Calculated properties

At the r²SCAN level, a-Ti59Mo27Pd14 (remark: a learned potential made the glass) shows a density ρ of 6.98 g cm⁻³.

According to r²SCAN+rVV10, monoclinic tin sulfide (SnS) in P21/m has a cell volume per atom of 24.2 Å³/atom. As measured, SnS (Pnma) has a volume of 24.19 Å³/atom (diffraction).